Measurements on ZnPtF6 (R-3, hexagonal axes, Z = 3, diffraction) yield a cell volume V of 297 Å³.
Measurements on KMo4AsO15 (P212121, 84 atoms per cell, 298 K, diffraction) yield a cell volume V of 1220 Å³.
By experiment, one obtains for FeS2 (Pca21, Z = 4, diffraction) a cell volume V of 159 Å³.
Measurements on Co2MnSn (Fm-3m, Z = 4) yield a cell volume V of 214 Å³.
Measurements on BaLa2PtO5 (P4/mbm, 18 atoms per cell, diffraction) yield a cell volume V of 283 Å³.
By experiment, one obtains for Si3Rh5 (Pbam, Z = 2, X-ray diffraction) a cell volume V of 210 Å³.
Measurements on Ba3Cr2O8 (hexagonal (rhombohedral) high-temperature phase, R-3m, hexagonal axes, Z = 3, 200 K, hexagonal setting, neutron powder diffraction) yield a cell volume V of 608 Å³.
By experiment, one obtains for K2CuP2O7 (P-421m, Z = 2, 100 K, diffraction) a cell volume V of 354 Å³.
By experiment, one obtains for YH9C5N2O8 (C2, Z = 2, 293 K, diffraction) a cell volume V of 499 Å³.
By experiment, one obtains for BaHo2ZnO5 (Pnma, 36 atoms per cell, diffraction) a cell volume V of 498 Å³.
Measurements on Li2CuO2 (orthorhombic Immm, Immm, Z = 2, laboratory powder X-ray diffraction) yield a cell volume V of 99 Å³.
By experiment, one obtains for MgCo2 (P63/mmc, 12 atoms per cell, powder X-ray diffraction) a cell volume V of 162 Å³.